Formula	Symmetry	Case	Method	Remark	Result	measured
PdNaKTe2	Cmc2_1, #36	no spin	r²SCAN	-	volumetric mass density 4.39 g/cm3; cohesive energy 2.95 eV/atom	-
double perovskite ScBa2SbO6	-	-	r²SCAN	-	volumetric mass density 6.42 g/cm3; decomposition energy ΔE_d (compound minus competing phases) -139 meV atom⁻¹; cohesive energy 5.72 eV/atom	ScBa2SbO6 (tetragonal): density 6.54 g/cm³
zinc-blende CuCl	F-43m, #216	-	DD-r2SCANH with spin-orbit coupling	-	calculated E_gap 3.05 eV	band gap 3.4 eV (direct)
AlLiS2	Pna2_1, #33	-	r2SCAN+rVV10	-	magnetic moment per atom 0.00 Bohr magnetons per atom	-
B2 RhAl	Pm-3m	at 6 GPa	PBEsol	-	V/N 12.8 A^3/atom	-
rock-salt NaH	-	-	PBEsol	-	electron band mass 0.46 m₀	-
Ag3Fe	Pm-3m, #221	-	r²SCAN	not the ground state; doubtful: it includes the strain energy of another functional's geometry	ΔH_mix from the Fm-3m end members Ag and Fe 177.2 meV atom⁻¹	-
Te2I	P4/mmm, #123	-	r2SCAN+rVV10	-	volumetric mass density 6.31 g/cm3; decomposition energy ΔE_d (compound minus competing phases) 145 meV atom⁻¹; cohesive energy 2.08 eV/atom; D(E_F) 0.54 per eV per atom	Te2I (Pnma): density 5.86 g/cm³ (single crystal, observed density, direct density measurement)
BiBr2F	Immm	-	optB86b-vdW	-	exfoliation energy 14.6 meV/Å²	-
BrCl	C2/m, #12	-	r2SCAN+rVV10	-	E_form -0.09 eV/atom	-
Ca3SbCl3	Pm-3m, #221	-	PBEsol	-	E_form -1.90 eV/atom	-
Fe4MnBaO8	P-31m, #162	-	r2SCAN+U, by a search for non-collinear orders	-	net magnetic moment (non-collinear calculation) 0.00 μB per formula unit	-
ScInN2	R-3m	-	PBEsol	-	B_0 196 GPa	-
CrSeI	F-43m, #216	-	r²SCAN	-	volumetric mass density 5.14 g/cm3; decomposition energy ΔE_d (compound minus competing phases) 18 meV atom⁻¹; cohesive energy 3.16 eV/atom	-
hcp Li	P63/mmc	-	PW91	-	density of electronic states g(E) within roughly 0.4 eV on either side of the Fermi level 0.480 states/eV per atom	-
GaTlTeSe	P4/mbm, #127	-	MACE-MPA-0 (machine-learned potential)	-	V/N 30.5 A^3/atom	-
LuHoO3	Pnma, #62	element: O	r2SCAN, harmonic	-	min ω_opt(Γ) (r2SCAN, < 0 if imaginary) -62 cm⁻¹; r2SCAN maximum zone-center phonon frequency without the nonanalytic correction 664 cm⁻¹; lowest r2SCAN vibrational frequency among modes that double the unit cell (negative for an imaginary mode) -58 cm⁻¹; r2SCAN most negative phonon frequency (0 if no imaginary modes) -62 cm⁻¹; highest r2SCAN phonon frequency 664 cm⁻¹	-
BiYI6	R3, #146	two-dimensional crystal, 2 layers	LDA	-	cleaving energy 0.13 J/m2	-
Ni2LuSi2	I4/mmm, #139	-	r²SCAN	-	transport spin polarization (negative if minority spins dominate) 0.0 %; lowest Drude plasma frequency in any crystal direction 4.65 eV; ħω_p (largest principal component) 6.06 eV; ρλ figure of merit 9.8 10⁻¹⁶ Ω m²; ρλ along the best axis 7.5 10⁻¹⁶ Ω m²; resistivity times electron mean free path along the axis where the product is largest 11.5 10⁻¹⁶ Ω m²	-
Ir3Si	Pm-3m, #221	-	PBEsol	-	softest optical mode frequency at q = 0 (negative if unstable) 66.41 cm⁻¹	-
Se-doped CuI (10^17 cm⁻³) grown at 200 °C with an anion share of 0.77	-	-	VASP (PBEsol with hybrid band edges)	-	log10 of the hole concentration in cm⁻³ 18.66; log₁₀(compensating charge density/cm⁻³) 16.87; dopant supersaturation 0.0748 eV	-
Rb2Si2C8O5	R3, #146	-	r2SCAN+rVV10	-	volumetric mass density 2.86 g/cm3; cohesive energy 6.55 eV/atom; D(E_F) 0.003 per eV per atom	-
Zn2PdSr	Cmcm, #63	-	r²SCAN	-	volumetric mass density 6.24 g/cm3; decomposition energy ΔE_d (compound minus competing phases) 14 meV atom⁻¹; cohesive energy 2.69 eV/atom; D(E_F) 0.54 per eV per atom	-
berlinite (AlPO4)	P3121	+0.8% biaxial strain in the (0001) plane	PBE	-	calculated E_gap 5.68 eV	unstrained AlPO4 (phase not stated): optical gap 8.1 eV
SrO	P6_3/mmc, #194	-	r2SCAN+rVV10	-	volumetric mass density 5.09 g/cm3; decomposition energy ΔE_d (compound minus competing phases) 32 meV atom⁻¹; cohesive energy 5.41 eV/atom	SrO (Fm-3m): cohesive energy 5.205 eV per atom; SrO (rock salt, Fm-3m): density 5.009 g/cm³ (298 K, X-ray density)
halite (NaCl)	-	-1.5% biaxial strain in the (001) plane	SevenNet-0+D3(BJ) (machine-learned potential)	-	V/N 21.2 A^3/atom	unstrained NaCl (Fm-3m): volume 22.19 Å³/atom (diffraction)
Ga2MgTe4	I-4, #82	-	HSEsol	-	magnetic moment per atom 0.00 Bohr magnetons per atom	-
Ge2SiC	P-4m2	-3% uniaxial strain along [001]	PBEsol	-	V/N 16.1 A^3/atom	-
MoVBC	Cmcm, #63	-	PBE	-	modulus of rigidity (G) 167 GPa; Young's modulus E 421 GPa	-
NbTiNdO6	Pna2_1, #33	-	r²SCAN	4f levels left out	calculated E_gap 3.48 eV	-
Ta2Si	I4/mcm	-	r²SCAN	-	V/N 16.0 A^3/atom	-
NaBC	P-6m2, #187	-	r2SCAN+rVV10	-	volumetric mass density 2.69 g/cm3; decomposition energy ΔE_d (compound minus competing phases) 14 meV atom⁻¹; cohesive energy 5.17 eV/atom	-